First-principles data

NaSnN in P6_3mc | rev-vdW-DF2 | crystal density 4.90 g/cm^3 | energy relative to competing phases 5 meV/atom
SiGe in P-6m2 | SevenNet-l3i5 (machine-learned potential) | formation energy from the elements 0.03 eV atom⁻¹
cubic CdF2, uniaxially strained by -3% along [001] | GGA-PBE | elastic strain energy 5.885 meV/atom | applied uniaxial stress (σ > 0 for tension) -4.115 GPa
Au2Bi in Fd-3m | PET-OMAD-S (machine-learned potential) | polycrystalline shear modulus in the Voigt-Reuss-Hill approximation 25.20 GPa | Hill-averaged Young's modulus 70.66 GPa | elastic stiffness c11 147.5 GPa | elastic stiffness c12 106.3 GPa | elastic stiffness c44 28.86 GPa | Poisson's ratio (Hill) 0.402
alpha-La2S3 | r²SCAN+rVV10 | atomic volume 24.9 Å³ per atom [measured: volume 25.78 Å³/atom (diffraction)]
Yb2OF2 in P-3m1 | a learned potential, on a structure that the potential relaxed and DFT didn't | MLIP-relaxed volume (no DFT relaxation) 14.08 Å³ per atom | formation energy from a machine-learning potential on its own relaxed structure without DFT relaxation -3.620 eV atom⁻¹ | ML-potential decomposition energy (negative if stable, structure relaxed by the potential and not by DFT) 43 meV/atom
Li2CuSb in F-43m, uniaxially strained by +2% along [111] | PBE0 | calculated electronic band gap 1.39 eV
Ba in 10 nm of Al7Ga14In15N36 | VASP (PBE+U) | E_t − E_v 1.072 eV | activation energy for electron capture 0.215 eV | base-10 logarithm of the SRH lifetime τ_SRH -7.34 s | log10(IQE) at J = 10 A cm⁻² 1.29 %
Cu3MoO6 in P1 | r²SCAN | crystal density 5.69 g/cm^3 | cohesive energy of the solid 4.64 eV atom⁻¹
TaMoSe4 in Cm, free-standing 2D crystal, thickness 1 layer | GGA-PBE (remark: doubtful: it includes the strain energy of another functional's geometry) | cleavage energy E_cl -0.09 J m⁻²
3R-MoS2, free-standing 2D crystal, thickness 1 layer | r²SCAN+D3(BJ) | cleavage energy E_cl 0.44 J m⁻²
LiFeMo3Cl12 in P312 | r²SCAN+U+rVV10 | total magnetic moment per atom 0.06 μB/atom
cubic Laves phase HfZn2, Nb_Hf center, site fraction 1/8 | GGA-PBE (remark: doubtful) | density of states within about 0.4 eV of the Fermi energy 0.874 states/eV per atom
ThTaO4Cl in P-1 | r²SCAN | crystal density 6.64 g/cm^3 | energy relative to competing phases 64 meV/atom | cohesive energy of the solid 7.07 eV atom⁻¹
Li4ZrO4 in Cmcm | r²SCAN | QTAIM atomic charge q(O) -1.50 e
BaZnF4 in Cmc2_1 | r²SCAN+rVV10 | crystal density 5.33 g/cm^3 | energy relative to competing phases 6 meV/atom | cohesive energy of the solid 4.69 eV atom⁻¹
Y2Ag2Sn in P4/mbm | a learned potential, quasi-harmonic to first order, on a structure that the potential relaxed and DFT didn't | average linear thermal expansion coefficient at 300 K (machine-learning potential) 14.6 ×10⁻⁶ K⁻¹ | average Grüneisen parameter at 300 K from a machine-learning potential 1.96 | thermal pressure coefficient αK_T at 300 K (MLIP) 3.41 MPa/K | lattice thermal expansion coefficient (1/a)(da/dT) at 300 K with an ML potential 18.0 ×10⁻⁶ K⁻¹ | linear thermal expansion coefficient along the b axis at 300 K from a machine-learned potential 18.0 ×10⁻⁶ K⁻¹ | MLIP-predicted c-axis CTE at 300 K 8.0 ×10⁻⁶ K⁻¹
α-Mg3Bi2 in P-3m1 | GGA-PBE | formation energy from the elements -0.23 eV atom⁻¹ [measured: formation enthalpy -150 kJ/mol, or -0.32 eV/atom (298 K, thermochemical tables)]
c-BP, -1.5% strain along [110], no Poisson relaxation | MS2 | calculated electronic band gap 1.53 eV [measured: unstrained BP (F-43m): band gap 2.0 eV (300 K)]
CsCaCl3 in I4/mcm | r²SCAN+rVV10 | atomic volume 30.9 Å³ per atom
ThSe2 in P4/n | rev-vdW-DF2 | crystal density 8.01 g/cm^3 | energy relative to competing phases 11 meV/atom [measured: ThSe2 (PbCl2 type, Pnma): density 8.5 g/cm³ (X-ray density, X-ray diffraction)]
K2ZnSi2O6 in C2221 | LDA | crystal density 3.31 g/cm^3
InI in Cmcm | GGA-PBEsol | atomic volume 34.7 Å³ per atom [measured: volume 37.20 Å³/atom (diffraction)]
CuFeSe2 in I-42d | r²SCAN | formation energy from the elements -0.36 eV atom⁻¹